Al₃Pt₅ (Pbam), Pb_Al defect (next to 4 Al and 8 Pt), 1 in 12 / DFT (PBE) / mean density of states in a window of roughly ±0.4 eV centred on EF 0.308 states/eV per atom
CsCl-type AlRu / WC / mean density of states in a window of roughly ±0.4 eV centred on EF 0.739 states/eV per atom
NbTaP₂ (Cm), Si_P defect (site 7 of 8), 12.5% Si / optB88-vdW (remark: doubtful) / mean density of states in a window of roughly ±0.4 eV centred on EF 0.351 states/eV per atom
Hf3Zr2N5 (R-3m), neutral N vacancy (next to 6 Hf), 30-atom cell / r2SCAN meta-GGA / mean density of states in a window of roughly ±0.4 eV centred on EF 0.309 states/eV per atom
R8 Ge (R-3), P substituting for Ge (site 2 of 2), 1 in 32 / DFT (PBE) / mean density of states in a window of roughly ±0.4 eV centred on EF 0.194 states/eV per atom
AlNbTiC (P6̄m2) / r2SCAN+rVV10 / mean density of states in a window of roughly ±0.4 eV centred on EF 0.335 states/eV per atom
Sn₃Cu₂AuNi₆ (P3̄m1), -1% biaxial strain in the (0001) plane / DFT (PBEsol) / mean density of states in a window of roughly ±0.4 eV centred on EF 0.529 states/eV per atom / strain energy Es 2.893 meV atom⁻¹ / ⟨σ∥⟩ (tension positive) -3.414 GPa
MoW₂SnS₈ (P3m1) / PBE+D3(BJ) / mean density of states in a window of roughly ±0.4 eV centred on EF 0.079 states/eV per atom
RuC₂ (Pmmn) / DFT (PBE) (remark: doubtful: it relaxed to a cell whose proportions differ from the given one's by over 8%) / mean density of states in a window of roughly ±0.4 eV centred on EF 0.608 states/eV per atom
K (Im-3m) / DFT (PBE) / mean density of states in a window of roughly ±0.4 eV centred on EF 0.775 states/eV per atom / G_VRH 1.24 GPa / Young's modulus E in the Hill approximation 3.34 GPa / single-crystal elastic constant C11 4.12 GPa / single-crystal elastic constant C12 3.45 GPa / single-crystal elastic constant C44 2.72 GPa; vs measured: shear modulus 0.9 GPa (Voigt-Reuss-Hill average of measured elastic constants), Young's modulus 3.52 GPa, C11 3.7 GPa (cubic, single crystal, 295 K), C12 3.14 GPa (bcc, single crystal, 298 K), C44 1.88 GPa (single crystal, 298 K, adiabatic)
IrNi3Si4 (Cc), +1.6% uniaxial strain along [001] / r2SCAN meta-GGA / mean density of states in a window of roughly ±0.4 eV centred on EF 0.258 states/eV per atom / strain energy Es 2.763 meV atom⁻¹ / uniaxial normal stress (compression negative) 3.971 GPa
Cu₂Sc (I4/mmm), Pt_Cu defect, 1 in 18 / r2SCAN meta-GGA / mean density of states in a window of roughly ±0.4 eV centred on EF 0.381 states/eV per atom
TaHf₃C₄ (Pm3̄m) / DFT (PBEsol) (remark: doubtful) / mean density of states in a window of roughly ±0.4 eV centred on EF 0.199 states/eV per atom
rock-salt ZrC (Fm3̄m) / DFT (PBEsol) / mean density of states in a window of roughly ±0.4 eV centred on EF 0.159 states/eV per atom / G_VRH 170.5 GPa / Young's modulus E in the Hill approximation 412.6 GPa / single-crystal elastic constant C11 497.1 GPa / single-crystal elastic constant C12 106.9 GPa / single-crystal elastic constant C44 155.9 GPa; vs measured: shear modulus 172 GPa (single crystal, 298 K, carbon-deficient, C/Zr 0.94-0.89), Young's modulus 400 GPa (B1), C11 470 GPa (roughly, at room temperature, from phonon dispersion curves), C12 98.7 GPa (cubic, single crystal, 298 K), C44 159.3 GPa (single crystal, 298 K, carbon-deficient, ZrC0.89 to ZrC0.94)
Zr2TaNb5N5 (Pmm2), Sn substituting for Nb (site 4 of 5), 1 in 10 / DFT (PBEsol) / mean density of states in a window of roughly ±0.4 eV centred on EF 0.567 states/eV per atom
NaTl-type GaLi / BLYP (remark: doubtful) / mean density of states in a window of roughly ±0.4 eV centred on EF 0.169 states/eV per atom
NiPt₅V₂Si₈ (Pm) / DFT-LDA / mean density of states in a window of roughly ±0.4 eV centred on EF 0.569 states/eV per atom / DOS spin polarization near EF 2.01 % / maximum local spin moment 0.507 Bohr magnetons
CoNiAl2 (P4/mmm) / DFT (PBEsol) / mean density of states in a window of roughly ±0.4 eV centred on EF 0.555 states/eV per atom / DOS spin polarization near EF 0.15 % / maximum local spin moment 0.395 Bohr magnetons / ΔE_mix vs. Pm3̄m NiAl and Pm3̄m CoAl 18.85 meV atom⁻¹
AuSb2 (Pa-3) / DFT (PBE) / mean density of states in a window of roughly ±0.4 eV centred on EF 0.431 states/eV per atom
Ru2Al3 (I4/mmm) / DFT (PBEsol) / mean density of states in a window of roughly ±0.4 eV centred on EF 0.327 states/eV per atom
RuPtCu2Al8 (C222), -2.25% biaxial strain in the (001) plane / DFT (PBEsol) / mean density of states in a window of roughly ±0.4 eV centred on EF 0.408 states/eV per atom / strain energy Es 11.09 meV atom⁻¹ / ⟨σ∥⟩ (tension positive) -5.591 GPa
NbTa (Pm3̄m) / MS2 / mean density of states in a window of roughly ±0.4 eV centred on EF 1.323 states/eV per atom
MoWTaS₆, P_S defect (next to 1 Ta and 2 W) in a sheet, 1 in 30 / r2SCAN meta-GGA / mean density of states in a window of roughly ±0.4 eV centred on EF 0.300 states/eV per atom
Rb (Im-3m) / DFT-LDA / mean density of states in a window of roughly ±0.4 eV centred on EF 0.911 states/eV per atom
NbTa₂C₃ (P6̄m2), O_C defect (next to 2 Nb and 3 Ta), 1 in 18 / DFT (PBEsol) / mean density of states in a window of roughly ±0.4 eV centred on EF 0.444 states/eV per atom
Sn₅Ge (Cm), +3.6% biaxial strain in the (010) plane, other dimensions held / TPSS / mean density of states in a window of roughly ±0.4 eV centred on EF 0.129 states/eV per atom
Pd3Rh (Pm-3m) / DFT (PBEsol) / mean density of states in a window of roughly ±0.4 eV centred on EF 1.670 states/eV per atom / G_VRH 78.44 GPa / Young's modulus E in the Hill approximation 210.9 GPa / ω_max(Γ) of the simulation cell 231.4 cm-1 / mixing energy relative to Pd and Rh in the Fm3̄m structure 77.22 meV atom⁻¹ / Poisson's ratio (Hill) 0.344
NiPd₂TiSi₄ (Pm) / DFT-LDA / mean density of states in a window of roughly ±0.4 eV centred on EF 0.447 states/eV per atom
Pt₂GeSi (P2₁/c) / DFT-LDA / mean density of states in a window of roughly ±0.4 eV centred on EF 0.268 states/eV per atom
Ru2AlSi (P4/mmm), 1 + 1 superlattice / r2SCAN meta-GGA (remark: doubtful) / mean density of states in a window of roughly ±0.4 eV centred on EF 0.370 states/eV per atom
ZnSiAs₂ (R3m) / RPBE / mean density of states in a window of roughly ±0.4 eV centred on EF 0.162 states/eV per atom
In2MnFeO6 (P-6m2), Cl substituting for O (next to 1 Fe and 3 In), 4.17% Cl / DFT (PBE) (remark: not the ground state; doubtful) / mean density of states in a window of roughly ±0.4 eV centred on EF 0.214 states/eV per atom / DOS spin polarization near EF -54.70 %